We ran r2SCAN on Cs2Tl2V2O7 in P-3m1 and found that its volume is 20.4 Å³/atom. When Li2PdP in R3m is calculated with r2SCAN, the volume is 14.8 Å³/atom. We ran PET-OMAD-S (machine-learned potential) on BaMg2Bi2 in C2/m and found that its volume is 33.4 Å³/atom. In experiments on BaMg2Bi2 (P-3m1), the volume is 33.63 Å³/atom (diffraction). When NaAs3O4Cl2 in P1 is calculated with r2SCANh, the volume is 21.3 Å³/atom. We ran r2SCAN on Fe2NiIr in I4/mmm and found that its volume is 12.3 Å³/atom. We ran HSE06 on LiBeAs in Pnma and found that its volume is 13.7 Å³/atom. Measurements on LiBeAs (P4/nmm) find a volume of 14.57 Å³/atom (diffraction). When SbSeOF7 in P1 is calculated with r2SCAN+D4, the volume is 15.1 Å³/atom. When NdMnIr3B in P6/mmm is calculated with r2SCAN, the volume is 15.6 Å³/atom. When Pb2OIBr in Cmme is calculated with r2SCAN+rVV10, the volume is 28.7 Å³/atom. When KNa2Bi in Fm-3m is calculated with HSEsol, the volume is 29.7 Å³/atom. When NaBi(CO3)2 in Pmc2_1 is calculated with HSE06, the volume is 12.2 Å³/atom. We ran PBEsol on KLiTe in P4/nmm (at 1 GPa) and found that its volume is 27.7 Å³/atom. Experimentally, KLiTe (P4/nmm) at ambient pressure has a volume of 30.12 Å³/atom (diffraction). We ran r2SCAN on Cu3AuB4Se8 in P-4 and found that its volume is 17.5 Å³/atom. We ran r2SCAN+rVV10 on TlPrHg2Te4 in P3m1 and found that its volume is 35.6 Å³/atom. When La2CuMnO6 in P-1 is calculated with r2SCAN+rVV10, the volume is 11.6 Å³/atom. When β-FeP4 in C2/c is calculated with r2SCAN, the volume is 14.2 Å³/atom. In experiments on it, the volume is 14.55 Å³/atom (diffraction).